Calculated properties

crystal  space group  case  method  result  observed
intermetallic HfCrAl6  P4/mmm, tetragonal  -  r2SCAN + spin-orbit coupling  magneto-crystalline anisotropy energy density K_MCA -0.56 MJ/m³; E_MAE -0.45 meV per magnetic atom; spin magnetization 0.29 T  -
platinum sulfide PtS2  R-3m, rhombohedral  pressure: 2 GPa  rev-vdW-DF2  mean atomic volume 21 Å3/atom  PtS2 (P-3m1) at ambient pressure: volume 18.26 Å³/atom (diffraction)